DFT results

| Compound | Space group | System | Method | Remark | Result | observed |
|---|---|---|---|---|---|---|
| NaTaF<sub>6</sub> | Fm-3m, no. 225 | - | r2SCAN | - | bulk modulus 26 GPa | bulk modulus 14.47 GPa (high-pressure powder diffraction) |
| Zr<sub>2</sub>SiAsTe<sub>2</sub> | Pccm, no. 49 | - | r²SCAN+rVV10 | - | net moment 0.0 μB/atom | - |
| LaMnAs(100) slab | P4/nmm, no. 129 | t<sub>film</sub> = 6.0 Å | PBEsol | - | surface energy 1.1 J/m2 | - |
| beta-SiC | - | uniaxial strain ε = +1.5% along [111] | HSE06 | - | computed band gap 2.2 eV | unstrained SiC (3C, F-43m): band gap 2.2 eV (298 K) |
| LaAlO3 | Imma | - | PBE | - | static permittivity 29 | LaAlO3 (phase not stated): static permittivity 25.1 |
| InGaN<sub>2</sub> | R3m, no. 160 | uniaxial strain ε = +1% along [0001] | PBE+D3 | - | volume 14 Å³/atom | - |
| ThCo2Be2 | I4/mmm | - | r2SCAN | - | phonon-limited resistivity at 300 K along the best direction in r2SCAN 11.31 μΩ cm; ratio of the highest to the lowest resistivity by direction in r2SCAN 3.29; phonon-limited resistivity at 77 K by Ziman's formula in r2SCAN 3.34 μΩ cm; rise of the phonon-limited resistivity with temperature at 300 K in r2SCAN 0.381 % per K; Drude lifetime of the electrons at 300 K in r2SCAN 13.1 fs; plasma energy in r2SCAN 4.21 eV | - |
| HfS<sub>2</sub> | P6<sub>3</sub>/mmc, no. 194 | free-standing 2D crystal, layer number N = 1 | LDA | - | cleavage energy 0.2 J/m2 | - |
| BaLu<sub>2</sub>S<sub>4</sub> | Pnma, no. 62 | - | HSE06 | - | net moment 0.0 μB/atom | - |
| zinc-blende ZnS | F-43m, no. 216 | uniaxially strained by +1% along [111], zero transverse strain | PBEsol | - | mean distance to the nearest neighbour 2.327 Å; shortest distance from Zn to its first shell of neighbours 2.327 Å; longest distance from Zn to its first shell of neighbours 2.333 Å | - |
| LiV2O2F | I4/mmm | - | r²SCAN+rVV10 | - | net moment 0.0 μB/atom | - |
| CaGaSiN<sub>3</sub> | Cc, no. 9 | wavelength: 1064 | at 1064 nm, PBE carried to HSE06's gap by Miller's rule | - | largest phase-matched effective d at 1064 nm 0.00 pm/V; phase-matched d²/n³ at 1064 nm 0.00 pm²/V²; powder's d at 1064 nm 2.57 pm/V; largest d for like polarisations at 1064 nm 4.21 pm/V | - |
| rock-salt CuCl | - | - | HSE06 | - | computed band gap 2.3 eV | CuCl (F-43m): band gap 3.4 eV |
| Au<sub>2</sub>Cu<sub>2</sub>In<sub>3</sub>Sn | P3m1, no. 156 | - | MACE-MPA-0 (machine-learned potential) | doubtful: the cell and its end members may not have kept one structure | energy of mixing from AuCuSn2 and AuCuIn2 in the P-3m1 structure -0.606 meV/atom | - |
| ZrTiN<sub>2</sub> | P-6m2, no. 187 | - | PBEsol | - | lowest optical phonon at the zone centre (negative if imaginary) 217.7 cm⁻¹; resistivity from phonons at 300 K (in the basal plane) 23.73 μΩ cm; resistivity from phonons at 300 K (along c) 9.443 μΩ cm; electron-phonon coupling constant λ 0.313; electrons' mean free path at 300 K 9.929 nm | - |
| Pt<sub>2</sub>Pb | I-42d, no. 122 | - | r²SCAN+rVV10 | - | density 17.75 g/cm³; energy above competing phases 2 meV/atom; cohesive energy 5.30 eV/atom; states at Fermi level 0.26 per eV per atom | - |
| CoWCl5 | Cmme | - | r²SCAN+U+rVV10 | - | largest atomic moment 2.58 μB; magnetisation 0.00 T; lead of parallel spins over the best other order -218.6 meV per magnetic atom | - |
| SrSiH<sub>6</sub> | R-3m, no. 166 | - | r²SCAN+rVV10 | - | volume 10 Å³/atom | - |
| FeOs2As6 | Pnnm | - | r2SCAN | - | density 9.94 g/cm³; cohesive energy 4.46 eV/atom | - |
| LaCo<sub>4</sub>B | P6/mmm, no. 191 | double counting: fixed, kelvin: 600 | PBEsol+DMFT at 600 K with a fixed double counting, paramagnetic | - | paramagnet's gap by DMFT 0.0 eV; mass enhancement by DMFT 2.3; electronic heat capacity coefficient γ by DMFT, per formula unit 85.7 mJ/(mol K²); paramagnet's largest lasting local moment along one axis by DMFT 1.2 μB; largest instantaneous local moment along one axis by DMFT 1.73 μB | - |
| BaIr<sub>2</sub>B<sub>2</sub> | I4/mmm, no. 139 | - | r2SCAN | - | phonon-limited resistivity at 300 K along the best direction in r2SCAN 23.50 μΩ cm; ratio of the highest to the lowest resistivity by direction in r2SCAN 1.86; phonon-limited resistivity at 77 K by Ziman's formula in r2SCAN 3.26 μΩ cm; rise of the phonon-limited resistivity with temperature at 300 K in r2SCAN 0.423 % per K; Drude lifetime of the electrons at 300 K in r2SCAN 16.8 fs; plasma energy in r2SCAN 3.24 eV | - |
| Ga<sub>4</sub>SbAs<sub>3</sub> | P-43m, no. 215 | - | PBE | - | energy of mixing from GaSb and GaAs in the F-43m structure 22.49 meV/atom | - |
| Co<sub>2</sub>AlB<sub>2</sub> | Cmmm, no. 65 | wavelength: 450, thickness: 10 | PBEsol | - | least plasma energy over polarisations 3.62 eV; reflectance at 450 nm 36 %; plasmonic quality −ε1/ε2 at 450 nm 0.00; lightness L* 69; redness a* 1; yellowness b* 4 | - |
| Ta<sub>2</sub>MoH<sub>2</sub> | Imm2, no. 44 | - | r2SCAN | - | volume 11 Å³/atom | - |